Values from experiment

NpB2 (P6/mmm, 3 atoms per cell, diffraction) | experimental | volume of the conventional unit cell 34 Å³
TbB4 (UB4 type, P4/mbm, 20 atoms per cell) | experimental | volume of the conventional unit cell 204 Å³
Be2Ti (C15 (Cu2Mg type), Fd-3m, Z = 8) | experimental | volume of the conventional unit cell 266 Å³
Y2Ru3Si5 (Sc2Fe3Si5 type, P4/mnc, Z = 4) | experimental | volume of the conventional unit cell 641 Å³
Ba2NdNbO6 (C2/m, 20 atoms per cell, diffraction) | experimental | volume of the conventional unit cell 314 Å³
CaTl (CsCl type, Pm-3m, Z = 1) | experimental | volume of the conventional unit cell 57 Å³
ZrS2 (CdI2 type (C6), P-3m1, 3 atoms per cell) | experimental | volume of the conventional unit cell 69 Å³
SbCNCl4O (P63/m, Z = 6, diffraction) | experimental | volume of the conventional unit cell 1170 Å³
MnH4C6Br2N2 (P21, 30 atoms per cell, 298 K, diffraction) | experimental | volume of the conventional unit cell 460 Å³
LuAlB4 (Cmmm, Z = 4, single crystal, 298 K, single-crystal X-ray diffraction) | experimental | volume of the conventional unit cell 237 Å³
KCrF3 (tetragonal distorted perovskite, I4/mcm, 20 atoms per cell) | experimental | volume of the conventional unit cell 292 Å³
NaLiCO3 (P1, Z = 9, 295 K, diffraction) | experimental | volume of the conventional unit cell 582 Å³
Au2Bi (C15 (MgCu2 type), Fd-3m, Z = 8) | experimental | volume of the conventional unit cell 501 Å³
Tl2Ba2Ca3Cu4O12 (2234, body-centered tetragonal, I4/mmm, Z = 2) | experimental | volume of the conventional unit cell 622 Å³
PrGa2 (C32, P6/mmm, Z = 1) | experimental | volume of the conventional unit cell 68 Å³
Ni21P6Sn2 (T2, C6Cr23 type, Fm-3m, 116 atoms per cell, powder, X-ray diffraction) | experimental | volume of the conventional unit cell 1370 Å³